First-principles data

Task: estimate the PET-OMat-S (machine-learned potential) result for N3Na (R-3m) (relaxed from R-3m).
Answer: second-order elastic constant C44 2.85 GPa and Poisson's ratio (Hill) 0.352

Task: estimate the PBEsol result for B1 AgCl (pressure: 2 GPa).
Answer: second-order elastic constant C44 3.22 GPa and Poisson's ratio (Hill) 0.444
As measured, AgCl (Fm-3m) has a C44 of 6.89 GPa (at a low temperature, from ultrasonic speeds of sound, on a single crystal). As measured, AgCl (Fm-3m) at ambient pressure has a Poisson's ratio of 0.414 (isotropic average of measured elastic constants).

Q: What does PET-OMAD-S (machine-learned potential) give for Al3Pt2 (P-3m1)?
A: The second-order elastic constant C44 is 78.49 GPa, the Poisson's ratio (Hill) is 0.283, the longitudinal wave velocity of the polycrystalline aggregate is 5.075 km s⁻¹, the speed of sound (shear waves, polycrystal) is 2.791 km s⁻¹ and the Debye temperature derived from elastic moduli is 368.7 K.

Q: What does PBEsol give for Al2PtRh (P4/mmm)?
A: The second-order elastic constant C44 is 100.0 GPa, the isotropically averaged Drude plasma energy is 6.326 eV, the bare in-plane plasma frequency ωp,ab is 7.122 eV, the ħω_p,c is 4.316 eV, the ⟨ρλ⟩ (orientational average) is 9.853 10⁻¹⁶ Ω m² and the ρλ perpendicular to the c-axis is 7.571 10⁻¹⁶ Ω m².

Task: estimate the PET-OMAD-S (machine-learned potential) result for B2CaO6Sn (R-3).
Answer: second-order elastic constant C44 51.59 GPa, Poisson's ratio (Hill) 0.287, longitudinal wave velocity of the polycrystalline aggregate 6.947 km s⁻¹, speed of sound (shear waves, polycrystal) 3.795 km s⁻¹ and Debye temperature derived from elastic moduli 566.7 K

Q: What does rigid-ion Morse (force field) give for akimotoite (MgO3Si)?
A: The second-order elastic constant C44 is 64.22 GPa, the Poisson's ratio (Hill) is 0.322, the longitudinal wave velocity of the polycrystalline aggregate is 9.003 km s⁻¹, the speed of sound (shear waves, polycrystal) is 4.617 km s⁻¹ and the Debye temperature derived from elastic moduli is 733.3 K.
When it is measured, the C44 is 106 GPa (ilmenite structure, 298 K), the Poisson's ratio is 0.24 (akimotoite), the longitudinal speed of sound is 10.01 km/s (Brillouin scattering), the transverse speed of sound is 5.89 km/s (ilmenite, 298 K, isotropic average from elastic moduli) and the Debye temperature is 943 K (ilmenite, 298 K, from elastic constants, from room-temperature elastic moduli).

Task: estimate the PBEsol result for half-Heusler MgPtSb.
Answer: second-order elastic constant C44 42.12 GPa, Poisson's ratio (Hill) 0.331, longitudinal wave velocity of the polycrystalline aggregate 4.087 km s⁻¹, speed of sound (shear waves, polycrystal) 2.055 km s⁻¹ and Debye temperature derived from elastic moduli 250.3 K

Task: estimate the r2SCAN result for TiMoSi (P3m1).
Answer: second-order elastic constant C44 56.07 GPa, isotropically averaged Drude plasma energy 3.752 eV, bare in-plane plasma frequency ωp,ab 3.907 eV, ħω_p,c 3.423 eV, ⟨ρλ⟩ (orientational average) 16.00 10⁻¹⁶ Ω m² and ρλ perpendicular to the c-axis 13.51 10⁻¹⁶ Ω m²

Task: estimate the PET-MAD-S 1.6 (machine-learned potential) result for C2SiTi (P6_3mc).
Answer: second-order elastic constant C44 79.46 GPa

Task: estimate the PET-OMAD-S (machine-learned potential) result for Ge2Sn (I4_1/amd).
Answer: second-order elastic constant C44 34.83 GPa, Poisson's ratio (Hill) 0.283, empirical Vickers hardness estimate 4.071 GPa, longitudinal wave velocity of the polycrystalline aggregate 4.028 km s⁻¹, speed of sound (shear waves, polycrystal) 2.217 km s⁻¹ and Debye temperature derived from elastic moduli 246.3 K

Task: estimate the MACE-MPA-0 (machine-learned potential) result for Ni3Y2S2 (R-3m).
Answer: second-order elastic constant C44 33.81 GPa, Poisson's ratio (Hill) 0.341, longitudinal wave velocity of the polycrystalline aggregate 4.434 km s⁻¹, speed of sound (shear waves, polycrystal) 2.180 km s⁻¹ and Debye temperature derived from elastic moduli 280.7 K

Task: estimate the PBEsol result for L12 Pt3Sn (pressure: 6 GPa).
Answer: second-order elastic constant C44 90.85 GPa, Poisson's ratio (Hill) 0.365, longitudinal wave velocity of the polycrystalline aggregate 4.438 km s⁻¹, speed of sound (shear waves, polycrystal) 2.045 km s⁻¹ and Debye temperature derived from elastic moduli 274.0 K